Simulation summary

1. Li2CN2 in I4/mmm, #139: DFT-r2SCAN electronic permittivity by r2SCAN 2.64
2. IrCo2Al in Immm, -0.5% uniaxial strain along [100]: MACE-MPA-0 (machine-learned potential) volume 12.5 Å³ per atom
3. TlUF6 in R-3m, #166: DFT-r2SCAN volume 18.4 Å³ per atom
4. CsGa(SeO3)2 in R-3m: DFT-HSE06 calculated least direct gap 5.54 eV
5. ordered AlAs0.4Sb0.6 in R3m, #160: DFT-PBE hole mass (harmonic mean over directions) 0.199 m_e
6. TiAl3 in P4/mmm, #123: DFT (LDA) density of states within about 0.2 eV of the Fermi level 0.771 states/eV per atom
7. Heusler DyPd2In: PBEsol, Reuss's bound at 300 K Reuss bulk modulus at 300 K by PBEsol 113.4 GPa
8. Heusler LiAg2Sn: DFT-r2SCAN lowest optical phonon at the zone centre (negative if imaginary) 82.72 cm⁻¹
9. rock salt LaN in Fm-3m, #225: BEEF-vdW calculated band gap 0.11 eV
10. CuScO2 in R-3m, on the lattice of CuGaO2: HSE03 calculated band gap 3.00 eV [experiment: unstrained CuScO2 (3-layer polytype, R-3m): optical gap = 3.88 eV (powder, UV-vis absorption spectra)]
11. ordered Mg0.5Zn0.5Te in P-4m2, #115, +1% biaxial strain parallel to (001), zero out-of-plane strain: DFT-HSE06 calculated band gap 2.42 eV
12. InYAl2N4 in I-4, #82: PET-MAD-S 1.6 (machine-learned potential) lowest optical phonon at the zone centre (negative if imaginary) 167.5 cm⁻¹, mean lattice thermal conductivity at 300 K 20.85 W/(m K), lattice thermal conductivity across the c axis at 300 K 22.31 W/(m K), lattice thermal conductivity along the c axis at 300 K 17.95 W/(m K), mean lattice thermal conductivity at 300 K with a single isotope of each element 20.89 W/(m K)
13. Y2O2Se in P-3m1, #164, [0001] axis strained uniaxially by -1%: DFT-PBE lowest optical phonon at the zone centre (negative if imaginary) 134.9 cm⁻¹, mean electronic relative permittivity 5.527
14. LaCoIn5 in P4/mmm, #123: DFT-r2SCAN energy of formation -0.33 eV per atom
15. Ta3SI7 in Cm, #8: r2SCAN+rVV10 calculated least direct gap 0.77 eV
16. ZrW2 in Fd-3m, #227: DFT-r2SCAN density of states within about 0.2 eV of the Fermi level 0.399 states/eV per atom
17. orthorhombic SrSnO3 in Pnma, #62, neutral vacancy on the O sublattice (V_{O}): DFT-r2SCAN change of the net moment by a vacancy 0.00 μB
18. Cs2SF6 in P4mm, #99: DFT-HSE06 calculated least direct gap 4.78 eV
19. LaPtAu in P4/nmm, #129: r2SCAN+rVV10 calculated band gap 0.00 eV
20. Rh2CuAl in P4/mmm, #123: PET-OMAD-S (machine-learned potential) energy of formation -0.52 eV per atom
21. stannite CuZn2InSe4: r2SCAN+rVV10 volume 23.3 Å³ per atom
22. SrPbBrCl3 in Pmn21, #31: r2SCAN+rVV10 density 4.90 g/cm³, energy above competing phases 38 meV/atom, cohesive energy 3.81 eV/atom
23. BaClI in P4/nmm, #129: PET-OMAD-S (machine-learned potential) elastic constant C44 10.88 GPa, Poisson's ratio (Hill average) 0.306, longitudinal speed of sound in a polycrystal 2.955 km/s, transverse speed of sound in a polycrystal 1.562 km/s, elastic Debye temperature 160.0 K
24. Sb2S3 in R-3m, #166, biaxially strained by -1.5% in the (0001) plane: PBE+D3(BJ) calculated band gap 0.28 eV [experiment: unstrained Sb2S3 (orthorhombic, Pnma): band gap = 1.7 eV (300 K)]
25. PbMn2O4 in Ama2: r2SCAN+U+rVV10 density 7.33 g/cm³, energy above competing phases 56 meV/atom
26. tetragonal SrWO4: DFT-r2SCAN bulk modulus 73 GPa [experiment: bulk modulus = 63 GPa (scheelite, powder, ADXRD in diamond-anvil cell)]
27. KBa2NPo in P4/mmm, #123: r2SCAN+rVV10 volume 32.4 Å³ per atom
28. Li2HfSb2 in P-3m1, temperature: 300, grain: 50: Boltzmann equation in PET-MAD, on a structure that the potential relaxed and DFT didn't mean lattice thermal conductivity at 300 K by the Boltzmann equation in a learned potential 3.63 W/(m K), lattice thermal conductivity in its best direction at 300 K by the Boltzmann equation in a learned potential 3.71 W/(m K), lattice thermal conductivity in its worst direction at 300 K by the Boltzmann equation in a learned potential 3.47 W/(m K), ratio of the best direction's lattice thermal conductivity to the worst's at 300 K by the Boltzmann equation in a learned potential 1.07, mean lattice thermal conductivity with one isotope of each element at 300 K by the Boltzmann equation in a learned potential 3.68 W/(m K), mean width of the phonons, as a share of their frequency, at 300 K by the Boltzmann equation in a learned potential 1.3 %
29. AlRh7V8O32 in C2/m, #12: DFT-r2SCAN volume 11.8 Å³ per atom
30. Sc6RuTe2 in P-62m, #189: DFT-r2SCAN density 5.23 g/cm³, energy above competing phases -12 meV/atom, cohesive energy 4.68 eV/atom, states at Fermi level 0.96 per eV per atom
31. Zr(HPO3)2 in P-3m1, #164: r2SCAN+rVV10 hole self-trapping energy 0.50 eV, depth of the self-trapped hole's level 1.72 eV
32. pyrochlore Hg2Os2O7: DFT-r2SCAN density 10.91 g/cm³, energy above competing phases -49 meV/atom, cohesive energy 4.27 eV/atom, states at Fermi level 0.11 per eV per atom